First-principles data

We ran r²SCAN on Sr2Au2Al3 (space group C2/m) and found that its incompressibility is 63 GPa.
We ran r²SCAN on Zr3Zn3N (space group Fd-3m) and found that its incompressibility is 139 GPa.
When lanthanum zinc germanide (LaZnGe2) (space group P21/m, No. 11) is calculated with SevenNet-0 (machine-learned potential), the incompressibility is 70 GPa.
We ran r²SCAN on the Y-Pd-Zn compound Y2PdZn (space group P4/mmm, No. 123) and found that its incompressibility is 80 GPa.
When Y2Cr2B3 (space group C2/m) is calculated with PET-OMat-S (machine-learned potential), the incompressibility is 106 GPa.
We ran MACE-MPA-0+D3(BJ) (machine-learned potential) on cesium potassium sulfide (CsKS) (space group F-43m, No. 216) and found that its incompressibility is 19 GPa.
We ran PET-OMAD-S (machine-learned potential) on the V-Au compound V6Au (space group R-3, No. 148) and found that its incompressibility is 180 GPa.
We ran r2SCAN+U on rhodium vanadium oxide (Rh11VO18) (space group P-3, No. 147) and found that its incompressibility is 249 GPa.
When MgVSiO4 (space group Imma, No. 74) is calculated with r2SCAN+U, the incompressibility is 196 GPa.
We ran vdW-DF2 on SbAlF6 (space group R-3, No. 148) and found that its incompressibility is 47 GPa.
When orthorhombic OsB2 (space group Pmmn, No. 59) (structure relaxed at the r²SCAN level) is calculated with RPA, the incompressibility is 317 GPa. In experiments on it, the bulk modulus is 365 GPa (X-ray diffraction under pressure).
We ran MACE-MPA-0 (machine-learned potential) on the Cu-Al compound Cu5Al4 (space group I4/mmm, No. 139) and found that its incompressibility is 119 GPa.